{"compound": "hexagonal MgNiP", "space_group": "P6₃/mmc", "method": "r²SCAN", "density [g/cm³]": 4.25, "energy above competing phases [meV/atom]": 73, "cohesive energy [eV/atom]": 3.85, "states at Fermi level [per eV per atom]": 0.50}
{"compound": "orthorhombic Al₅P₃As₂", "space_group": "Imm2", "method": "GGA-PBEsol", "theoretical smallest direct gap [eV]": 1.345}
{"compound": "gamma-TiCu", "space_group": "P4/nmm", "system": "+2% biaxial strain in the (001) plane", "method": "GGA-PBEsol", "volume [Å³/atom]": 14.1, "experiment": "unstrained TiCu (P4/nmm): volume = 14.22 Å³/atom (diffraction)"}
{"compound": "orthorhombic Sr₂CdSb₂", "space_group": "Cmc2₁", "method": "HSE", "magnetic moment [μB/atom]": 0.00}